Crystal  Space group  System  experiment  Theory  Remark  Result
hexagonal LaZnSn  P-6m2  -  -  r2SCAN  -  mean Bader basin volume V_Bader of La 25.1 Å3; mean Bader basin volume V_Bader of Zn 22.0 Å3; mean Bader basin volume V_Bader of Sn 32.2 Å3
orthorhombic LaI3  Cmcm  -  -  HSE06  -  electronic dielectric constant 4.86; real part of the refractive index 2.21; linear birefringence 0.219; sub-bandgap reflectance 0.141; optical polarizability 21.0 Å³ per formula unit
rhombohedral BaGeF6  R-3  -  -  r2SCAN  -  number of electrons in occupied 5p states per Ba atom 6.0; occupied Ba 5p band centre relative to the VBM -8.37 eV; number of electrons in occupied 4s states per Ge atom 0.5; occupied Ge 4s band centre relative to the VBM -6.34 eV; number of electrons in occupied 4p states per Ge atom 0.7; occupied Ge 4p band centre relative to the VBM -3.67 eV
monoclinic Sr4Mg3Ga2  C2/m  -  -  r2SCAN  -  reflectivity at 450 nm 51 %; reflectivity at 550 nm 60 %; reflectivity at 633 nm 63 %; reflectivity at 650 nm 63 %
tetragonal SrTe3O8(211)  P42/m  terminated by a half-occupied layer of O over Te (out of TeO), O (out of TeO), a half-occupied layer of O and SrO  -  r2SCAN  -  change in distance of the outermost O atoms from the slab midplane on relaxation -0.07 angstrom
2H delafossite AuAlO2  -  300 K  -  r2SCAN  -  frequency at 50% cumulative lattice thermal conductivity for 100 nm grains 150 cm^-1; frequency at 90% cumulative lattice thermal conductivity for 100 nm grains 389 cm^-1
UO3  C2/c  (10-1) surface  -  r2SCAN  -  surface energy γ 0.4 J m⁻²
wurtzite-structured aluminum nitride (10−10)–ruthenium aluminide (110) interface  -  -  -  r2SCAN+rVV10 with HSE06 band edges  -  Schottky barrier height for electrons 3.03 eV
alpha-BiFeO3  -  -2% (10-10) biaxial strain  unstrained BiFeO3 (R3c): volume = 12.40 Å³/atom (10 K, diffraction)  r2SCAN  -  average volume per atom 12 Å3/atom
tetragonal Ag2CdO4  I41/a  -  -  r2SCAN  -  static dielectric constant ε0 14
orthorhombic Ca5Ga2As6  Pbam  tin on the arsenic site (SnAs), lattice site 4h, frac. coords 0.02 0.41 0.5, in the growth limit where the defect forms most readily  -  r2SCAN with HSE06 band edges  -  defect formation energy ΔHD,q (q = -1, EF = EV) 1.36 eV
orthorhombic KNa2PuO5  Immm  -  -  r2SCAN+U  -  energy above the convex hull 35 meV per atom; mass density 4.94 g cm⁻³
monoclinic InGaHfF6  C2  -  -  r2SCAN  -  powder SHG coefficient 0.64 pm/V; d_max for E(2ω) ∥ E(ω) 0.94 pm/V; Miller's delta 0.120 pm/V
cubic Ba2NiPaO6  Fm-3m  -  -  r2SCAN+U  -  mean atoms-in-molecules (AIM) charge on Ba 1.59 e; mean atoms-in-molecules (AIM) charge on Ni 1.42 e; mean atoms-in-molecules (AIM) charge on Pa 2.82 e; mean atoms-in-molecules (AIM) charge on O -1.24 e
orthorhombic Ru2CuAl3  Cmmm  -  -  r2SCAN  -  enthalpy of formation -0.7 eV/atom
In0.625Al0.1875Ga0.1875P/AlAsP (81.25% P) heterostructure grown on GaAs0.8125P0.1875(001)  -  -  -  HSE06 + spin-orbit coupling  -  conduction band offset of AlAs0.1875P0.8125 with respect to In0.625Al0.1875Ga0.1875P -0.434 eV; valence band offset of In0.625Al0.1875Ga0.1875P with respect to AlAs0.1875P0.8125 0.329 eV; computed bandgap of In0.625Al0.1875Ga0.1875P 2.040 eV; computed bandgap of AlAs0.1875P0.8125 1.935 eV
tetragonal CuCrTeO6  P42nm  -  -  r2SCAN  may be too low, without LO-TO splitting  maximum phonon frequency 738 cm^-1
hexagonal CaZnSn  P63mc  -  volume = 23.86 Å³/atom (diffraction)  PBEsol  -  average volume per atom 23 Å3/atom
tetragonal Li2MgHfS4  I-4m2  -  -  r2SCAN  -  effective mass of electrons in the (001) plane 0.25 m0; electron effective mass along c 11 m0
Y3Rh4Si4  Immm  -  -  r2SCAN  -  bare conduction-electron plasma energy Ep 3.29 eV; lowest principal unscreened plasma frequency 2.39 eV; lowest plasmon frequency 17.16 eV; plasmonic quality factor −ε1/ε2 at 633 nm 0.41; fraction of incident sunlight absorbed by an opaque specimen 41 %; fraction of daylight transmitted by a 10-nm-thick film 36 %
monoclinic BaYAgS3  C2/m  -  -  r2SCAN+rVV10 shifted to the HSE06 gap  -  static index of refraction (electronic only) 2.42; electronic dielectric constant 5.85; refractive index at a wavelength of 589 nm 2.59; Δn (long-wavelength limit) 0.023; birefringence (λ = 589 nm) 0.085; absorption threshold for vertical transitions at α = 1 μm⁻¹ 2.63 eV
stannite Cu2CdSnS4  I-42m  uniaxial strain ∥ [100]: +2.4%  -  PET-MAD-S 1.6 (machine-learned potential)  -  average volume per atom 21 Å3/atom
LaYGeSe  R3m  -  -  r2SCAN+rVV10  -  bare conduction-electron plasma energy Ep 1.65 eV; lowest principal unscreened plasma frequency 1.49 eV; lowest plasmon frequency 14.55 eV; fraction of incident sunlight absorbed by an opaque specimen 63 %; fraction of daylight transmitted by a 10-nm-thick film 46 %; hyperbolic bandwidth 0.00 eV
H-type La2Si2O7  -  -  -  r2SCAN  -  shortest Si–O distance 1.59 angstrom; shortest La–O distance 2.30 angstrom
CaFe2B6  Immm  -  -  r2SCAN  -  mean atoms-in-molecules (AIM) charge on Ca 1.37 e; mean atoms-in-molecules (AIM) charge on Fe 0.53 e; mean atoms-in-molecules (AIM) charge on B -0.40 e
NiPt6Ga  P4/mmm  -  -  r2SCAN  -  main component Vzz of the EFG tensor at Ni 1.38 ×10²¹ V/m²; EFG asymmetry parameter η at the Ni site 0.75; magnitude of the Ni quadrupole coupling constant 5.40 MHz; position of the highest-frequency peak in the nickel NQR spectrum 2.94 MHz; main component Vzz of the EFG tensor at Ga 0.53 ×10²¹ V/m²
rhombohedral Ca4NiO6  R-3c  lithium on the calcium site (LiCa), site 6a: 0 0 0.25  -  r2SCAN with HSE06 band edges  -  (+1/0) defect level above the top of the valence band 0.72 eV; donor ionization energy (+1/0) 2.32 eV; acceptor ionization energy (0/−1) 0.77 eV; (0/−1) defect level below the bottom of the conduction band 2.27 eV
monoclinic RbGdCl4  P2/c  -  -  r2SCAN+rVV10  -  enthalpy of formation -2.5 eV/atom
monoclinic Cs2K2Cd4AsP3  Cm  pressure: 0.5 GPa  -  TASK  -  computed smallest valence-to-conduction band gap at the same k-point 1.282 eV
La2CuGe2  C2/m  -  -  r2SCAN  -  elastic modulus c44 56.1 GPa; elastic modulus c55 43.0 GPa; elastic modulus c66 43.3 GPa; elastic modulus c15 -13.4 GPa; elastic modulus c25 2.4 GPa; elastic modulus c35 -16.4 GPa
orthorhombic Pd3Te2  Cmcm  -  -  r2SCAN  -  r²SCAN work of adhesion Wad with MgO(001) 0.15 J m⁻²; interface energy with MgO(001) (r2SCAN) 1.52 J m⁻²; wetting ratio on MgO(001) (r2SCAN) 0.13
cubic Cu3RhAl4  Im-3m  -  -  PBEsol  doubtful: the cell and its end members may not have kept one structure  mixing enthalpy with respect to Pm-3m RhAl and Pm-3m CuAl -50.14 meV per atom